First-principles data

Crystal & Space group & Case & Theory & Result & measured \\
\hline
LaY3Sc4O12 (lanthanum yttrium scandium oxide) & Pm & - & r2SCAN meta-GGA & 1D u_rms(La) at 298 K 0.070 angstrom; 1D u_rms(Y) at 298 K 0.074 angstrom; 1D u_rms(Sc) at 298 K 0.063 angstrom; 1D u_rms(O) at 298 K 0.083 angstrom & - \\
radon tetrafluoride & P2_1/c & - & r2SCAN + SOC & r2SCAN band gap with spin-orbit coupling 3.19 eV & - \\
C5H11Cl2O3V & P-1 & - & r2SCAN+rVV10 & average volume of vanadium atoms by Bader partitioning 7.4 Å^3; average volume of hydrogen atoms by Bader partitioning 6.6 Å^3; average volume of carbon atoms by Bader partitioning 8.1 Å^3; average volume of oxygen atoms by Bader partitioning 13.9 Å^3; average volume of chlorine atoms by Bader partitioning 29.7 Å^3 & - \\
Nb9O21(PO4) & I-4 & - & r2SCAN shifted to the HSE06 gap & zero-frequency electronic refractive index 2.15; electronic part of the relative permittivity (εel) 4.64; refractive index at a wavelength of 589 nm 2.23; zero-frequency electronic birefringence Δn(0) 0.020; 589 nm birefringence 0.019; Abbe value 21 & - \\
KCaCuF6 (potassium calcium copper fluoride) & Imma & - & r2SCAN meta-GGA & formation energy relative to the convex hull 26 meV atom⁻¹; cohesive energy Ec 4.20 eV/atom; ρ 3.26 g/cm^3 & - \\
KNi2Se2 (potassium nickel selenide) & I4/mmm & at 12 GPa & r2SCAN meta-GGA & mean atomic volume 16.8 A^3/atom & KNi2Se2 (I4/mmm) at ambient pressure: volume = 20.49 Å³/atom (diffraction) \\
Ca2LuY2Co5C5 & Pmmm & - & r2SCAN+DMFT at 600 K with a fixed double counting & minimum of the magnetic-ion character at the VBM and at the CBM (DMFT, 0 if gapless or if the gap is set by a wide band) 0.00 % & - \\
Sr4CoFeO8 (strontium cobalt iron oxide) & Cmmm & - & r2SCAN+U shifted to the HSE06 gap & computed absorption onset energy minus bandgap 0.12 eV; photon energy at which the direct absorption coefficient reaches 10 μm⁻¹ 1.57 eV; α at 589 nm (direct transitions only) 27 per μm; photovoltaic efficiency limit of a 0.5 μm film from direct optical transitions 29.7 % & - \\